a learned potential, harmonic, at constant volume, without any electrons' part, on a structure that the potential relaxed and DFT didn't gives orthorhombic Gd₂TiGeO₇ (#74) a harmonic phonon heat capacity at 298 K calculated with a machine-learned potential of 209 J/(mol K).

r²SCAN predicts that orthorhombic NbNiB (#63) has an isochoric heat capacity CV at T = 50 K of 8.4 J/(mol K), an isochoric heat capacity CV at T = 100 K of 27.9 J/(mol K), an isochoric heat capacity CV at T = 200 K of 48.6 J/(mol K), an isochoric heat capacity CV at T = 298 K of 58.8 J/(mol K), an isochoric heat capacity CV at T = 600 K of 69.9 J/(mol K) and an isochoric heat capacity CV at T = 1000 K of 72.9 J/(mol K).

r²SCAN predicts that CdI2-type NiTe₂ has a superconducting energy gap of 0.077 meV, a London magnetic penetration depth of 51 nm, a coherence length ξ of 1200 nm, a renormalized Sommerfeld coefficient γ0(1 + λep) of 5.1 mJ/(K² mol of formula units), a N_↑(EF) + N_↓(EF) of 0.49 per eV per atom and a Drude plasma energy of 4.7 eV. In experiments on it, the Sommerfeld coefficient is 5.7 mJ/(mol K²) (at low temperatures, from the heat capacity, on a single crystal).

r²SCAN predicts that trigonal CaMg₂AsP (#156) has a S_vib at 50 K of 8.0 J/(mol K), a S_vib at 100 K of 36.5 J/(mol K), a S_vib at 200 K of 95.0 J/(mol K), a S_vib at 298 K of 138.5 J/(mol K), a S_vib at 600 K of 221.0 J/(mol K) and a S_vib at 1000 K of 284.0 J/(mol K).

r2SCAN+rVV10 predicts that Rb3Pb2CeS6 (C2/m) has a convex hull distance ΔE_hull of 32 meV per atom, a cohesive energy (E_coh) of 3.92 eV/atom, a DOS at the Fermi level of 0.55 per eV per atom, a bare Sommerfeld coefficient of 15.6 mJ/(mol K²), a crystallographic density Dx of 4.82 g/cc and a spin-orbit-corrected formation energy per atom of -1.256 eV/atom.

r2SCAN, harmonic gives rhombohedral Zn₃InAlO₆ (#160) a S_vib(298 K, r2SCAN) of 208 J/(mol K), a frequency of the top phonon branch at Γ at the r2SCAN level, ignoring LO-TO splitting of 697 cm⁻¹, a frequency of the leading phonon instability in r²SCAN (negative, 0 if no mode is unstable) of 0 cm⁻¹, a min. optical phonon freq. at Γ (DFT-r2SCAN, neg. if imag.) of 55 cm⁻¹, a phonon DOS centroid (r2SCAN) of 358 cm⁻¹ and a vibrational zero-point energy at the r²SCAN level of 66.7 meV per atom.

r²SCAN gives scheelite-type SrZnF₄ a S_vib at 50 K of 17.4 J/(mol K), a S_vib at 100 K of 54.6 J/(mol K), a S_vib at 200 K of 121.2 J/(mol K), a S_vib at 298 K of 171.0 J/(mol K), a S_vib at 600 K of 268.2 J/(mol K) and a S_vib at 1000 K of 343.2 J/(mol K).

r²SCAN predicts that NaCaLaH6 (P3) has an isochoric heat capacity CV at T = 50 K of 27.0 J/(mol K), an isochoric heat capacity CV at T = 100 K of 54.0 J/(mol K), an isochoric heat capacity CV at T = 200 K of 85.5 J/(mol K), an isochoric heat capacity CV at T = 298 K of 118.8 J/(mol K), an isochoric heat capacity CV at T = 600 K of 180.9 J/(mol K) and an isochoric heat capacity CV at T = 1000 K of 207.0 J/(mol K).

PBEsol+DMFT at 600 K with a fixed double counting gives orthorhombic Ti₃ZnN (#63) a magnetic-ion contribution to the states at the poorer edge of the DMFT gap (0 if there is no gap or a wide band sets it) of 0.00 % and an electronic heat capacity coefficient by DMFT of 11.05 mJ/(mol K²).

r²SCAN gives tetragonal La₂PdPt₃As₄ (#115) a convex hull distance ΔE_hull of 39 meV per atom, a cohesive energy (E_coh) of 5.10 eV/atom, a DOS at the Fermi level of 0.26 per eV per atom, a bare Sommerfeld coefficient of 6.1 mJ/(mol K²), a crystallographic density Dx of 10.65 g/cc and a spin-orbit-corrected formation energy per atom of -1.034 eV/atom.

PBEsol+DMFT predicts that a (110)-oriented Heusler TiFe₂Si surface (8.0 Å thin film) has a Sommerfeld coefficient γ of 14.004 mJ/(mol K²).

r²SCAN gives Y5Pd2Au (I4/mcm) a convex hull distance ΔE_hull of 37 meV per atom, a cohesive energy (E_coh) of 4.72 eV/atom, a DOS at the Fermi level of 0.86 per eV per atom, a bare Sommerfeld coefficient of 16.16 mJ/(mol K²), a crystallographic density Dx of 7.12 g/cc and a spin-orbit-corrected formation energy per atom of -0.705 eV/atom.